crystal; symmetry; case; measured; method; remark; volume [Å³ per atom]
InAl3Ga3P4Sb3; Cm; -; -; r2SCAN+rVV10; -; 24.2
Al7 Co2 Cu2; C2/m, no. 12; -; -; GGA-PBEsol; -; 13.3
Cl6 Cs3 La1; C2/c, no. 15; -; -; r2SCAN+rVV10; -; 36.0
GdPdBi; F-43m; -; -; r2SCAN+rVV10; -; 25.0
MgSc2SnN4; I-42m; -; -; LDA; -; 13.9
Al2 B2 N1 P3; P3m1, no. 156; -; -; WC; -; 13.4
Be1 Cd1 Ge1 O1 S3; P1, no. 1; biaxially strained by +1% in the (010) plane; -; r²SCAN; -; 19.0
Hg4 S2 Se1 Te1; Cm, no. 8; -; -; SG4; -; 28.4
Au1 Np1 S5 Sr2; Cmc2_1, no. 36; -; -; r²SCAN; -; 24.2
Ga5 Pt2 Sr1; Immm, no. 71; -; -; r²SCAN; -; 18.9
Co1 Mn1; P4/mmm, no. 123; -; -; HSE; doubtful; 13.8
Co1 Fe3 N4; P-43m, no. 215; -; -; GGA-PBEsol; -; 9.3
Ir1 Lu1; P6_3/mmc, no. 194; -; Ir1 Lu1 (Pm-3m): volume 18.46 Å³/atom (diffraction); N12; -; 21.3
Zr3Pd2Cu; Cmmm; -; -; SevenNet-l3i5 (machine-learned potential); doubtful: it relaxed to a cell whose proportions differ from the given one's by over 8%; 18.5
Mg14CoSn; P-6m2; -; -; r²SCAN; -; 21.4
HfAlCN; P3m1; -; -; GGA-PBEsol; -; 10.9
SrCaTi2O6; Cmcm; -; -; r²SCAN; -; 11.6
Al3 Ti5; Cmmm, no. 65; -; -; EAM (force field); -; 17.6
CaPu(BO3)2; R-3; -; -; r2SCAN+U; -; 12.2
Hg3 Se4 Zn1; Amm2, no. 38; -; -; GGA-PBEsol; -; 27.1
Bi1 P2 Sc3; P6_3/mmc, no. 194; -; -; r²SCAN; -; 21.2
Cs2 Hg2 S2 Te1; Amm2, no. 38; -; -; r2SCAN+rVV10; -; 42.6
Cu1 Mo1 Pt6; P4/mmm, no. 123; -; -; r²SCAN; -; 14.8
Mg6 S8 Sc1; Fm-3m, no. 225; -; -; r²SCAN; -; 18.7